Calculated properties

Crystal; Symmetry; System; expt.; Functional; Remark; Result
HfZr2S3Te3; Cm; +2.4% biaxial strain in the (001) plane, other dimensions held; -; rev-vdW-DF2; -; "density of states within about 0.2 eV of the Fermi energy 0.178 states/eV per atom; strain-induced change in total energy 9.529 meV/atom; mean in-plane normal stress in the tension-positive convention 2.395 GPa"
WOF3; Cmcm; +1.6% biaxial strain in the (100) plane; -; rVV10; -; "density of states within about 0.2 eV of the Fermi energy 0.889 states/eV per atom; strain-induced change in total energy 8.051 meV/atom; mean in-plane normal stress in the tension-positive convention 5.963 GPa"
In3BSbAs3; R3m; -; -; GAM; -; density of states within about 0.2 eV of the Fermi energy 0.038 states/eV per atom
Co5Pd3; R3m; spins ferromagnetic; -; optPBE-vdW; -; "density of states within about 0.2 eV of the Fermi energy 1.129 states/eV per atom; electron spin polarization in an energy window around EF -70.32 %; max. atomic spin moment ms 1.918 Bohr magnetons"
Sc2Pd2Ag; P4/mbm; (100) surface, 14.7 Å film; -; GGA-PBEsol; doubtful; density of states within about 0.2 eV of the Fermi energy 0.778 states/eV per atom
NaFeP; P4/nmm; -; -; DFT-LDA; -; density of states within about 0.2 eV of the Fermi energy 0.401 states/eV per atom
LaAgO3; Pm-3m; on the lattice of LaCuO3; -; WC; -; density of states within about 0.2 eV of the Fermi energy 0.144 states/eV per atom
Ru3ZnSi2; P4/mmm; -; -; optB88-vdW; -; density of states within about 0.2 eV of the Fermi energy 0.625 states/eV per atom
Ta2HfS2Se4; P3m1; -; -; HSE06+D3(BJ); -; density of states within about 0.2 eV of the Fermi energy 0.385 states/eV per atom
Hf2IrNi3; R-3m; -; -; GGA-PBEsol; -; "density of states within about 0.2 eV of the Fermi energy 0.778 states/eV per atom; G_VRH 101.6 GPa; Young's modulus (Voigt–Reuss–Hill average) 263.9 GPa; elastic modulus C11 363.2 GPa; elastic modulus C12 149.4 GPa; elastic modulus C13 152.7 GPa"
Pb7Sn3; C2/m; on the lattice of In7Sn3; -; r²SCAN; doubtful; density of states within about 0.2 eV of the Fermi energy 0.418 states/eV per atom
CoNiGeSi3; R3m; -; -; GGA-PBEsol; -; "density of states within about 0.2 eV of the Fermi energy 0.202 states/eV per atom; G_VRH 66.07 GPa; Young's modulus (Voigt–Reuss–Hill average) 174.2 GPa; elastic modulus C11 262.5 GPa; elastic modulus C12 116.2 GPa; elastic modulus C13 105.7 GPa"
Ca5Au4Mg; P4/mmm; +1.2% uniaxial strain along [001]; -; r²SCAN; -; "density of states within about 0.2 eV of the Fermi energy 0.662 states/eV per atom; strain-induced change in total energy 0.420 meV/atom; uniaxial stress (tension positive) 0.383 GPa"
Ta2Cu3; I4/mmm; -; -; OFR2; -; density of states within about 0.2 eV of the Fermi energy 0.800 states/eV per atom
L12 CrPt3; Pm-3m; +3% biaxial strain in the (110) plane, other dimensions held; unstrained CrPt3 (Pm-3m): ordered moment = 2.88 μB (for Cr, polarized neutron diffraction); r²SCAN; -; "density of states within about 0.2 eV of the Fermi energy 1.290 states/eV per atom; average Fermi velocity 3.227 10⁵ m/s; electron spin polarization in an energy window around EF 49.19 %; max. atomic spin moment ms 3.031 Bohr magnetons"
TiWMoCo; Imm2; -; -; DFT-LDA; -; "density of states within about 0.2 eV of the Fermi energy 1.234 states/eV per atom; average Fermi velocity 2.684 10⁵ m/s; electron spin polarization in an energy window around EF 2.29 %; max. atomic spin moment ms 0.590 Bohr magnetons"
Ni2Ge; P63/mmc; +1% biaxial strain in the (11-20) plane; -; HISS; -; "density of states within about 0.2 eV of the Fermi energy 0.359 states/eV per atom; strain-induced change in total energy 1.535 meV/atom; mean in-plane normal stress in the tension-positive convention 2.217 GPa"
MnNi2Al; Fm-3m; -; -; vdW-DF2; -; "density of states within about 0.2 eV of the Fermi energy 0.726 states/eV per atom; average Fermi velocity 4.164 10⁵ m/s; electron spin polarization in an energy window around EF -35.02 %; max. atomic spin moment ms 3.316 Bohr magnetons"
Ti6AlSi; P-6m2; -; -; LDA (VWN); -; density of states within about 0.2 eV of the Fermi energy 0.801 states/eV per atom
Ta2Co2Al; P4/mbm; -; -; MS-B86bl; -; density of states within about 0.2 eV of the Fermi energy 0.619 states/eV per atom
LaMg6In2; P4/mmm; on the lattice of SrMg6In2; -; PBEsol+SOC; -; density of states within about 0.2 eV of the Fermi energy 0.462 states/eV per atom
Cu3P; P6322; -; -; SG4; -; density of states within about 0.2 eV of the Fermi energy 0.371 states/eV per atom
LaScPt2Zn; I-4m2; on the lattice of SrScPt2Zn; -; HISS; -; density of states within about 0.2 eV of the Fermi energy 0.542 states/eV per atom
Pt4CuZn3; I4/mmm; -; -; SOGGA; -; density of states within about 0.2 eV of the Fermi energy 0.279 states/eV per atom
YCo3Ni2; P6/mmm; spins parallel; -; DFT-LDA; -; "density of states within about 0.2 eV of the Fermi energy 1.255 states/eV per atom; electron spin polarization in an energy window around EF -63.51 %; max. atomic spin moment ms 1.451 Bohr magnetons"
LuTiN2; R-3m; -; -; GGA-PBEsol; -; "density of states within about 0.2 eV of the Fermi energy 0.323 states/eV per atom; average Fermi velocity 5.885 10⁵ m/s; G_VRH 176.5 GPa; Young's modulus (Voigt–Reuss–Hill average) 424.4 GPa; elastic modulus C11 456.6 GPa; elastic modulus C12 117.4 GPa"
fluorite-type PtIn2; -; +3% shear strain between [110] and [001]; -; LDA (VWN); -; "density of states within about 0.2 eV of the Fermi energy 0.388 states/eV per atom; average Fermi velocity 11.04 10⁵ m/s"
full-Heusler MnFe2Si; -; +2% biaxial strain in the (001) plane, other dimensions held; -; GGA-PBEsol; -; "density of states within about 0.2 eV of the Fermi energy 0.990 states/eV per atom; average Fermi velocity 1.317 10⁵ m/s; electron spin polarization in an energy window around EF 97.16 %; max. atomic spin moment ms 2.499 Bohr magnetons; E_MAE (easy axis > 0) 0.003 meV/atom; volumetric magnetocrystalline anisotropy Kmc (positive for easy axis, negative for easy plane) 0.046 MJ/m³"
GeZr3C3Sn; Pmm2; -; -; r2SCAN+rVV10; -; density of states within about 0.2 eV of the Fermi energy 0.439 states/eV per atom
SrCa2Cd; P4mm; -; -; HSEsol; -; density of states within about 0.2 eV of the Fermi energy 0.864 states/eV per atom
Zr4NbC3N2; R-3m; -; -; GGA-PBEsol; -; density of states within about 0.2 eV of the Fermi energy 0.232 states/eV per atom
HfCo2Ag; P4/mmm; on the lattice of HfCo2Cu; -; BEEF-vdW; -; "density of states within about 0.2 eV of the Fermi energy 0.725 states/eV per atom; average Fermi velocity 2.212 10⁵ m/s; electron spin polarization in an energy window around EF -82.18 %; max. atomic spin moment ms 0.520 Bohr magnetons"